{"formula": "Pd₄S₀.₅Se₀.₅", "sg": "P4̄2₁c", "case": "random substitutional alloy", "xc": "r²SCAN", "volume [Å³/atom]": 15}
{"formula": "CePtBr₆", "sg": "C2/m", "xc": "r2SCAN+rVV10 shifted to the HSE06 gap", "RI (long-wavelength limit)": 2.22, "high-frequency dielectric constant": 4.91, "refractive index at 589 nm": 2.68, "zero-frequency electronic birefringence Δn(0)": 0.287, "refractive-index anisotropy at 589 nm": 0.934, "direct absorption onset at α = 1 μm⁻¹ [eV]": 1.62}
{"formula": "C₁₀H₁₅NO₂", "sg": "P1̄", "xc": "HSE06", "theoretical lowest direct bandgap [eV]": 3.57, "theoretical band gap including spin-orbit coupling [eV]": 3.55}
{"formula": "TiNb₅C₄", "sg": "C2/m", "xc": "r²SCAN", "unscreened free-electron (Drude) plasma energy [eV]": 3.08, "lowest unscreened intraband plasma energy over electric-field directions [eV]": 2.27, "energy of the lowest-lying plasmon [eV]": 22.51, "solar absorptance of an opaque sample [%]": 46, "visible light transmission (VLT) through a 10 nm film [%]": 22, "width of the photon-energy range with hyperbolic dispersion [eV]": 0.00}
{"formula": "Pd₃CuSb₈", "sg": "R3̄", "xc": "r²SCAN", "avg. Bader charge (Pd) [e]": -0.54, "avg. Bader charge (Cu) [e]": -0.12, "avg. Bader charge (Sb) [e]": 0.22}
{"formula": "Sc₂AlSn₂", "sg": "Immm", "xc": "r²SCAN", "Sc 3d orbital occupancy per atom": 1.9, "normalized first moment of the occupied Sc 3d projected density of states about EF [eV]": -1.43, "Al 3p orbital occupancy per atom": 2.3, "normalized first moment of the occupied Al 3p projected density of states about EF [eV]": -3.38, "Sn 5s orbital occupancy per atom": 1.3, "normalized first moment of the occupied Sn 5s projected density of states about EF [eV]": -7.73}
{"formula": "PbSnTe2", "sg": "R3m", "case": "holes", "xc": "HSE06 + SOC", "Seebeck coefficient α for a doping density of 1e+19/cm³ at 600 K [uV/K]": 125, "Seebeck coefficient α for a doping density of 1e+20/cm³ at 600 K [uV/K]": 158, "Seebeck coefficient α for a doping density of 1e+21/cm³ at 600 K [uV/K]": 49}
{"formula": "RbBrF₆", "sg": "R3̄m", "xc": "r²SCAN", "avg. Bader charge (Rb) [e]": 0.94, "avg. Bader charge (Br) [e]": 2.42, "avg. Bader charge (F) [e]": -0.56}
{"formula": "KCdYF₆", "sg": "P312", "xc": "r²SCAN", "volume [Å³/atom]": 18}
{"formula": "Ag2As3", "sg": "C2/m", "case": "holes", "xc": "HSE06 + SOC", "maximum PF/τ at 300 K [×10¹⁰ W/(m K² s)]": 19, "maximum PF/τ at 600 K [×10¹⁰ W/(m K² s)]": 42, "maximum PF/τ at 900 K [×10¹⁰ W/(m K² s)]": 59}
{"formula": "Pm-3m YAg(110) on I4/mmm Sr2ZnN2(001)", "xc": "r2SCAN+rVV10", "closest atomic contact across the interface [angstrom]": 2.19, "interface dipole [eV]": 2.82}
{"formula": "CsCu₂I₃", "sg": "Cmcm", "xc": "vdW-DF2", "ΔHf [eV per atom]": -0.7}
{"formula": "ordered In₁.₅Ga₀.₅O₃", "sg": "R3̄", "case": "p-type conduction", "xc": "HSE06 + SOC", "maximum PF/τ at 300 K [×10¹⁰ W/(m K² s)]": 24, "maximum PF/τ at 600 K [×10¹⁰ W/(m K² s)]": 26, "maximum PF/τ at 900 K [×10¹⁰ W/(m K² s)]": 26}
{"formula": "Nb2CSi", "sg": "Imm2", "case": "on the lattice of W2CSi", "xc": "HSE06", "theoretical band-gap energy [eV]": 0.0}
{"formula": "ordered Mg₀.₄Cd₀.₄Hg₀.₂Te", "sg": "Imm2", "xc": "r2SCAN+SOC", "theoretical band-gap energy [eV]": 1.2}
{"formula": "AgVO₃·H₂O", "sg": "Pnma", "case": "W_V", "xc": "r2SCAN+rVV10 with HSE06 band edges", "remark": "further charges may be stable", "(+1/0) donor level above the valence band [eV]": 2.32}
{"formula": "WSe₆AtCl₆", "sg": "P1̄", "xc": "r2SCAN+rVV10", "ΔHf [eV per atom]": -0.6}
{"formula": "VCoSi", "sg": "F4̄3m", "xc": "r2SCAN shifted to the HSE06 gap", "RI (long-wavelength limit)": 4.55, "high-frequency dielectric constant": 20.7, "refractive index at 589 nm": 6.62, "direct absorption onset at α = 1 μm⁻¹ [eV]": 2.01, "theoretical excess of the optical onset over the energy gap [eV]": 0.48, "direct absorption onset at α = 10 μm⁻¹ [eV]": 2.17}
{"formula": "Sr₂IrTaO₆", "sg": "C2/m", "xc": "r²SCAN", "electron effective mass perpendicular to the bc plane [m_e]": 0.32, "electron effective mass along c [m_e]": 0.82, "me* along b [m_e]": 0.84}
{"formula": "SrCa(CO3)2", "sg": "Pmc21", "case": "(100) surface, ending in O over CaCO, from the bulk band edges", "xc": "r²SCAN", "surface electron affinity χ [eV]": 1.4}
{"formula": "Ba₃Sr₂CaTe₆", "sg": "C2/m", "case": "p-type conduction", "xc": "r2SCAN + SOC", "Seebeck coefficient α for a doping density of 1e+18/cm³ at 900 K [uV/K]": 623, "Seebeck coefficient α for a doping density of 1e+19/cm³ at 900 K [uV/K]": 425, "Seebeck coefficient α for a doping density of 1e+20/cm³ at 900 K [uV/K]": 234, "Seebeck coefficient α for a doping density of 1e+21/cm³ at 900 K [uV/K]": 82}
{"formula": "Ag8Zn4Bi", "sg": "I4/mmm", "xc": "r²SCAN", "single-crystal elastic constant C11 [GPa]": 142, "single-crystal elastic constant C12 [GPa]": 67.7, "single-crystal elastic constant C13 [GPa]": 75.3, "single-crystal elastic constant C33 [GPa]": 133, "single-crystal elastic constant C44 [GPa]": 23.0, "single-crystal elastic constant C66 [GPa]": 25.7}
{"formula": "Hf₂WAl₂Ga", "sg": "C2/m", "case": "sheared by +6.75% between the [001] and [010] axes", "xc": "HISS+SOC", "N(E) within ~0.2 eV of EF [states/eV per atom]": 0.429, "strain energy [meV per atom]": 26.00, "shearing stress [GPa]": 7.141}
{"formula": "Rb₂CdSnS₄", "sg": "I4̄2m", "xc": "HSEsol", "remark": "without LO-TO splitting", "ω_max(Γ) [1/cm]": 364}
{"formula": "Au₅Sb", "sg": "P4/mmm", "xc": "HSE06", "theoretical band-gap energy [eV]": 0.0}
{"formula": "MoPt₂", "sg": "I4/mmm", "xc": "HSE06", "volume [Å³/atom]": 15, "measured": "MoPt2 (Immm): volume 15.06 Å³/atom (diffraction)"}
{"formula": "(0 0 1) NpS₂ surface", "sg": "P4/nmm", "case": "film thickness 7.5 Å", "xc": "PET-OMat-S (machine-learned potential)", "surface energy γ [J/m^2]": 0.5}
{"formula": "FeGeSbO6", "sg": "P-31c", "xc": "r2SCAN+U", "energy above hull (E_hull) [meV per atom]": 72, "ρ_calc [g/cm³]": 6.09, "ΔHf (incl. SOC) [eV per atom]": -1.692}
{"formula": "Ti₃BTe", "sg": "P2₁/m", "xc": "r²SCAN", "N_3d(EF) of Ti in states/(eV·Ti atom)": 0.95, "N_2p(EF) of B in states/(eV·B atom)": 0.088, "N_5s(EF) of Te in states/(eV·Te atom)": 0.013, "N_5p(EF) of Te in states/(eV·Te atom)": 0.061}
{"formula": "Ti₅Co", "sg": "Cmcm", "xc": "r²SCAN", "λ_dip (reflectance) [nm]": 550, "dip reflectivity R_dip [%]": 53}
{"formula": "Mg₂TaN₃", "sg": "Cmc2₁", "case": "free carriers (electrons)", "xc": "HSE06 + SOC", "Seebeck coefficient α for a doping density of 1e+18/cm³ at 300 K [uV/K]": -516, "Seebeck coefficient α for a doping density of 1e+19/cm³ at 300 K [uV/K]": -320, "Seebeck coefficient α for a doping density of 1e+20/cm³ at 300 K [uV/K]": -146, "Seebeck coefficient α for a doping density of 1e+21/cm³ at 300 K [uV/K]": -59}
{"formula": "YRhGe₂", "sg": "Immm", "xc": "r²SCAN", "interband contribution to ε2 at 3 eV": 13, "interband contribution to ε2 at 5 eV": 9.9}